First-principles data

At the PBEsol level, Sc3Rh2Zn (P4/mmm) (remark: without LO-TO splitting) shows a highest zone-center phonon of 291 cm⁻¹. According to r2SCAN, hexagonal MgS (P6_3mc, #186) (remark: without LO-TO splitting) has a highest zone-center phonon of 431 cm⁻¹. In the lab, MgS (Fm-3m) shows a highest zone-centre phonon of 240 cm⁻¹ (infrared spectroscopy). According to SevenNet-0 (machine-learned potential), monoclinic Mg2Zr3O8 (C2/m, #12) (remark: without LO-TO splitting) has a highest zone-center phonon of 632 cm⁻¹. At the HSE06 level, GdIr2Ga2 (I4/mmm) (+1% uniaxial strain along [001]) (remark: without LO-TO splitting) shows a highest zone-center phonon of 259 cm⁻¹. According to SOGGA, orthorhombic WAg2Ni (Pmmm, #47) (remark: without LO-TO splitting) has a highest zone-center phonon of 252 cm⁻¹. According to PET-OMat-S (machine-learned potential), rhombohedral Eu4MgIn3 (R-3m, #166) (remark: without LO-TO splitting) has a highest zone-center phonon of 158 cm⁻¹. According to SevenNet-l3i5 (machine-learned potential), tetragonal LaTi2Si2N (I4/mmm, #139) (remark: without LO-TO splitting) has a highest zone-center phonon of 865 cm⁻¹. At the r²SCAN+rVV10 level, rhombohedral SnGe4Se4Te (R3m, #160) (remark: without LO-TO splitting) shows a highest zone-center phonon of 202 cm⁻¹. According to r2SCAN, monoclinic Cd2(SO4)(OH)2 (C2/c, #15) (remark: without LO-TO splitting) has a highest zone-center phonon of 3654 cm⁻¹. At the PET-MAD-S 1.6 (machine-learned potential) level, 4H-Ge (remark: without LO-TO splitting) shows a highest zone-center phonon of 288 cm⁻¹. Experiment gives Ge (diamond, Fd-3m) a highest zone-centre phonon of 300.6 cm⁻¹ (Raman). At the r2SCAN level, tetragonal TiCu4Al3 (I4/mmm, #139) (remark: without LO-TO splitting) shows a highest zone-center phonon of 337 cm⁻¹. At the r2SCAN level, cubic Li3SbS4 (P-43m, #215) (+1% biaxial strain in the (001) plane) (remark: without LO-TO splitting) shows a highest zone-center phonon of 394 cm⁻¹.